DFT results

[PBEsol] HfSnSi2O8 (C2/m): CBM effective mass = 0.40 m₀
[r²SCAN] CeS2H2Br (P2_1/m): m*_DOS (electrons) = 43 m₀, effective density of states in the conduction band at 300 K = 7e+21 cm^-3, energy of the next same-spin conduction band above the lowest conduction band = 0.00 eV, hole density-of-states effective mass = 37 m₀, valence band effective density of states N_v at 300 K = 5.6e+21 cm^-3, energy offset ΔE to the next same-spin valence band = 0.00 eV
[PBEsol] Cd3Be2Se2Te3 (R3m): CBM effective mass = 0.11 m₀
[r2SCAN with HSE06 band edges] BaLa2ZnO5 (barium lanthanum zinc oxide) (I4/mcm), La vacancy (remark: further charges may be stable): ε(+/0) − E_v = 0.64 eV, E_c − ε(+/0) = 4.01 eV, ε(2-/3-) − E_v = 1.13 eV, E_c − ε(2-/3-) = 3.52 eV
[PBEsol] HfTaNbC2 (hafnium tantalum niobium carbide) (Imm2), +2% (001) biaxial strain, out-of-plane dimension fixed: min. optical phonon freq. at Γ (imag. as negative) = 118.2 1/cm
[HSE06] LiSm2OsO6 (P21/c), (001) surface, ending in half a plane of Sm2O2 over 2 O, LiOs, 2 O, Sm2O2 and 2 O, from the bulk band edges (remark: 4f levels left out): surface ionisation energy = 3.8 eV
[r²SCAN] paramelaconite (Cu4O3): energy offset ΔE to the next same-spin valence band = 0.00 eV
[r²SCAN] TiCoRuGe (titanium cobalt ruthenium germanide) (F-43m): reflectivity at 450 nm = 55 %, reflectivity at 550 nm = 49 %, reflectivity at 633 nm = 42 %, reflectivity at 650 nm = 43 %
[r2SCAN+U+rVV10] K3Mn2Cl7 (potassium manganese chloride) (I4/mmm): closest Mn–Cl contact distance = 2.47 Å, closest K–Cl contact distance = 3.06 Å
[r²SCAN] La2Co3RuP4 (P-4m2): incompressibility = 155 GPa
[r²SCAN] CuMn4AlSe8 (copper manganese aluminum selenide) (F-43m): upper limit of the phonon spectrum = 319 1/cm, mean phonon frequency = 155 1/cm, Debye temperature from the mean lattice vibrational frequency = 297 K, max. phononic bandgap width = 61 1/cm, zero-point vibrational energy (ZPVE) = 28.8 meV/atom, specific heat capacity at constant volume c_V (T = 298 K) = 0.351 J/(g K)
[r²SCAN] Zn2Cd3SeSTe3 (Cm): mean atomic volume = 29 Å³ per atom
[PBEsol] Ti-Mo-Zn compound Ti3MoZn2 (Cmmm): incompressibility = 139 GPa
[PBEsol] cobalt distannide (Fm-3m), +0.5% equibiaxial strain in (001): DOS within ~0.2 eV of E_F = 0.575 states/eV per atom, average Fermi velocity = 5.657 10⁵ m/s, strain-induced change in total energy = 0.584 meV/atom, half-trace of the in-plane stress tensor (compression negative) = 0.979 GPa
[r²SCAN] a-Fe46Ni30P24 (remark: a learned potential made the glass): volumetric mass density = 7.33 g/cm³
[r²SCAN] Ti-Co-Pt compound TiCo2Pt (P4/mmm) (remark: doubtful): mean atomic volume = 13 Å³ per atom
[r2SCAN+rVV10] Ge5Te6 (R-3m): imaginary dielectric function ε_2 (interband only) at 3 eV = 21, imaginary dielectric function ε_2 (interband only) at 5 eV = 4.5
[HISS] Ba5(BO3)3F (Pnma), on the r2SCAN structure: calculated band gap = 6.5 eV [measured: optical gap = 5.3 eV (orthorhombic, Sr5(BO3)3F type, single crystal, 300 K, optical absorption)]
[PBEsol] Fe6AlSn (P4/mmm): formation energy from the elements = -0.1 eV atom⁻¹
[r²SCAN] Ni2SnSb (nickel tin antimonide) (P-6m2): 3d-projected local density of states at the Fermi level per eV per nickel atom = 0.55, 5s-projected local density of states at the Fermi level per eV per tin atom = 0.053, 5p-projected local density of states at the Fermi level per eV per tin atom = 0.27, 5s-projected local density of states at the Fermi level per eV per antimony atom = 0.039, 5p-projected local density of states at the Fermi level per eV per antimony atom = 0.39
[PBEsol] Fe5Al6 (Immm), -0.5% biaxial strain in the (010) plane: lattice parameter a = 3.971 Å, cell length b = 5.930 Å, c = 11.77 Å, crystal density = 5.286 g/cm³, average nearest-neighbour interatomic distance = 2.432 Å, minimum distance from Al to its nearest neighbors = 2.416 Å
[r²SCAN] Li-Pt compound LiPt3 (Pm-3m), (111) surface: E_vac − E_F = 4.9 eV
[r2SCAN+rVV10] P63/mmc BN(0001) on F-43m NbFeSb(110): work of separation per unit area = 0.44 J m-2, minimum interfacial distance = 2.24 Å, interfacial dipole energy = -0.71 eV
[r2SCAN+rVV10] Re2Rb3OBr10 (I4/mmm): energy offset ΔE to the next same-spin valence band = 0.16 eV